According to r2SCAN0, C15 Cr2Zr in Fd-3m has a volume per atom of 19 Å3/atom. As measured, it has a volume of 15.65 Å³/atom (diffraction).
According to PBEsol+DMFT at 600 K with a fixed double counting, paramagnetic, HfCoGe in Pnma has an Eg (DMFT, paramagnetic) of 0.0 eV, a DMFT mass enhancement 1/Z of 1.37, a γ_DMFT per f.u. of 9.3 mJ/(mol K²), a maximum root-mean-square z component of the instantaneous local moment in DMFT of 1.43 μB and a largest long-lived local moment of the paramagnet along a single axis from dynamical mean-field theory of 0.28 μB.
At the GGA-PBEsol level, a neutral Sr monovacancy (V_Sr) (next to 2 S and 4 Se) in SSe3Sr4 in P2/c (32-atom simulation cell) (remark: doubtful: the moment doesn't fit the electron count, so bands are partly filled on this k-mesh) shows a net μ_spin per cell of 1.055 μB and a largest atomic spin magnetic moment of 0.157 μB.
According to r2SCAN meta-GGA, AlBCaO4 in Pnma has a ΔHf of -3.1 eV/atom.
According to PBEsol+D3(BJ), Mg substituting for Na in NaBiF6 in R-3 (1 in 4) (remark: doubtful) has a net μ_spin per cell of 0.399 μB and a largest atomic spin magnetic moment of 0.030 μB.
According to HSE06, as a correction to r2SCAN+rVV10, the O3PdSe (001) surface in P2_1/m has a surface ionisation potential at the HSE06 level of 6.42 eV and a surface EA (HSE06) of 3.65 eV.
According to r2SCAN meta-GGA, TiC on Cd2SeTe(001) has an interface energy per unit area of 0.67 J/m2.
At the r2SCAN meta-GGA level, AsGe2Rh3Sc3 in P-62m shows a real permittivity ε′ at 633 nm of 6.0 and an Im(ε) at 633 nm of 14.
According to r2SCAN+rVV10, Rb4Ce3PuS8 in R-3m has a local magnetic moment on Ce of 1.00 μB and a local magnetic moment on Pu of 4.75 μB.
According to r2SCAN+U+rVV10, C14H26Mo2N3NaO17 in P1 has an E(VB) − E(VB−1) in the spin channel of the valence-band maximum of 0.61 eV and an E_VBM − E_VBM(opposite spin) of 0.05 eV.
At the PET-OMat-S (machine-learned potential) level, WGe5C6 in C222 shows a VRH shear modulus G of 102.3 GPa, a Young's modulus (Voigt–Reuss–Hill average) of 252.9 GPa, a VRH Poisson's ratio of 0.236, an aggregate compressional wave velocity VP of 6.596 km s⁻¹, a shear sound speed (polycrystalline) of 3.877 km s⁻¹ and a ΘD (elastic) of 550.0 K.
According to r2SCAN meta-GGA, tetragonal GeP in I4mm has a hyperbolic window width of 0.70 eV and an average interband ε₂ between 800 and 2500 nm of 1.3.
According to HSE06 hybrid DFT, O9Rb3ThU2 in P3m1 has a theoretical electronic band gap of 2.9 eV.
According to r2SCAN meta-GGA, AlFeZr in Amm2 has a worst-axis ρ0λ of 26.2 ×10⁻¹⁶ Ω m² and a degree of spin polarization of the current of 3 %.
At the r2SCAN+rVV10 level, CoAl(110) in contact with HfN(110) (rock salt type) shows a W_sep of 3.43 J/m2, a work of adhesion (capped at twice the metal surface energy) of 3.43 J/m2, a Young contact angle θY of 74 degrees and an interfacial distance of 2.20 Å.
According to r2SCAN meta-GGA, C2GaSiV4 in P-6m2 has a Drude plasma frequency of 3.68 eV, a Fermi-surface rms average of vF of 3.87 ×10⁵ m/s, a bulk resistivity × electron mean free path of 15.0 ×10⁻¹⁶ Ω m², a lowest plasma frequency ωp of 1.67 eV, a largest principal plasma frequency of 4.36 eV and a figure of merit ρλ along the optimal transport axis of 11.0 ×10⁻¹⁶ Ω m².